Simulation summary

| Formula | Symmetry | System | Theory | Remark | Result | expt. |
|---|---|---|---|---|---|---|
| Tl3Cu2SnBr9 | P-3m1 | - | r2SCAN+rVV10 | - | D(E_F) 0.22 per eV per atom | - |
| CaAg2GeF8 | P2/m | - | r2SCAN | - | modulus of elasticity in shear 12.6 GPa; Young modulus 33.5 GPa; transverse contraction ratio 0.32; volumetric mass density 4.51 g/cm3; bulk modulus −V(∂P/∂V) 23.6 GPa; universal anisotropy 2.8 | - |
| orthorhombic Na2LiAlAs2 | Cmce | - | r2SCAN | - | average QTAIM atomic volume of Na 10.3 Å³; average QTAIM atomic volume of Li 3.5 Å³; average QTAIM atomic volume of Al 7.8 Å³; average QTAIM atomic volume of As 45.4 Å³ | - |
| tetragonal UCoGa5 | P4/mmm | - | r2SCAN | - | mean atomic volume 16.7 Å³ per atom | volume 17.24 Å³/atom (diffraction) |
| Cs2LiNiCl6 | P-3m1 | - | r2SCAN+U+rVV10 | - | average QTAIM atomic volume of Cs 35.2 Å³; average QTAIM atomic volume of Li 3.4 Å³; average QTAIM atomic volume of Ni 9.3 Å³; average QTAIM atomic volume of Cl 28.8 Å³ | - |
| orthorhombic Ta3Rh5 | Amm2 | using the Mo3Rh5 cell parameters | r2SCAN | - | EPC constant λ 0.789; electron MFP at 300 K 3.405 nm | - |
| hexagonal AuScO2 | P6_3/mmc | - | r2SCAN | - | E_f -2.43 eV per atom | - |
| monoclinic FrAgCu2Se2 | C2/m | biaxially strained by -1% in the (010) plane | r2SCAN+D3(BJ) | without LO-TO splitting | highest-frequency Γ mode without LO–TO splitting 331 cm⁻¹ | - |
| Sr4Pd3Au | Pmm2 | - | r2SCAN | - | mean atomic volume 27.8 Å³ per atom | - |
| orthorhombic YScZn | Pnma | - | r2SCAN | - | unscreened plasma frequency 1.40 eV; √⟨v_F²⟩ 2.91 ×10⁵ m/s; product of resistivity and mean free path 76.7 ×10⁻¹⁶ Ω m²; lowest free-carrier plasma energy 1.24 eV; ω_p,max 1.50 eV; ρλ product along the best axis 64.5 ×10⁻¹⁶ Ω m² | - |
| monoclinic Rb4HBr2Cl | P2/m | - | r2SCAN + spin-orbit coupling | - | magnitude of the valence-band spin splitting 0.00 meV; coefficient α of the SOC-induced valence-band spin splitting 0.00 eV Å; energy separation of the spin-split conduction bands 0.00 meV; coefficient α of the linear-in-k spin splitting in the conduction band 0.00 eV Å | - |
| tetragonal Y2Rh3IrP4 | P-4m2 | - | r2SCAN | - | mean imaginary part of the interband dielectric function from 800 to 2500 nm 23 | - |
| triclinic C4H18N2O9P2 | P-1 | - | r2SCAN | - | r²SCAN energy gap without spin-orbit interaction 6.19 eV | - |
| orthorhombic La2AgAuSn4 | Amm2 | - | HSE06 | - | average DOS within approximately ±0.2 eV of the Fermi level 0.282 states/eV per atom | - |
| monoclinic MgAsS3 | C2/m | CB electrons | HSE06 + spin-orbit coupling | - | thermopower S with 1e+18 carriers/cm³ at 900 K -712 μV K⁻¹; thermopower S with 1e+19 carriers/cm³ at 900 K -514 μV K⁻¹; thermopower S with 1e+20 carriers/cm³ at 900 K -318 μV K⁻¹; thermopower S with 1e+21 carriers/cm³ at 900 K -140 μV K⁻¹ | - |
| SrZnZr2N4 | Cmcm | at 300 K | r2SCAN | - | median free path of the heat carriers 9.2 nm; median speed of heat-carrying phonons 3.1 km/s; median relaxation time of heat-carrying phonons 2.9 ps | - |
| monoclinic K2Sb4O7 | C2/c | - | r2SCAN | - | E_f -1.55 eV per atom | - |
| CaMgPd2In4 | Amm2 | - | r2SCAN | - | elastic constant C44 23.3 GPa; elastic constant C55 32.1 GPa; elastic constant C66 47.5 GPa | - |
| hexagonal FeCo4Mn | P6/mmm | +2.4% strain along the [0001] axis, no transverse cell relaxation | OFR2 | doubtful | average DOS within approximately ±0.2 eV of the Fermi level 0.866 states/eV per atom; near-E_F spin polarization -46.36 %; largest local magnetic moment (spin contribution) 3.320 Bohr magnetons | - |
| stannite Cu2ZnGeSe4 | I-42m | - | TASK | - | computed bandgap 0.44 eV | Cu2ZnGeSe4 (phase not stated): band gap 1.63 eV (direct) |
| orthorhombic Ba(OH)Br | Pnma | Br monovacancy | r2SCAN with HSE06 band edges | - | 0–0 transition energy for hole capture starting from charge state 0 4.52 eV; d_FC (hole capture, initial charge state 0) 0.94 eV; average phonon energy for hole capture in charge state 0 45 meV; classical hole capture barrier from the configuration coordinate diagram (initial charge 0) 3.42 eV; photoluminescence peak energy for radiative recombination of a valence-band hole with the defect in charge state 0 3.58 eV; emission FWHM at 300 K for hole capture in charge state 0 0.58 eV | - |
| tetragonal PtS(110) grown on tetragonal CdZnTe2(001) [zincblende (100)] | - | - | r2SCAN+rVV10 | - | W_sep 1.02 J/m²; minimum atom–atom distance between film and substrate 2.33 angstrom; interface dipole barrier 0.94 eV | - |
| rock-salt YN | Fm-3m | structure relaxed at the r²SCAN level | PBEsol with its own U and V | - | computed bandgap 0.85 eV | band gap 1.5 eV |
| SrIn2Se2S2 | Cccm | - | r2SCAN+rVV10 and r2SCAN | - | electron polaron coupling constant α 0.924; stabilisation energy of the electron polaron 26 meV; electron-polaron mass m_pol 0.30 m₀; valence-band Fröhlich constant 1.70; h⁺ polaron binding energy 50 meV; m* (hole polaron) 1.2 m₀ | - |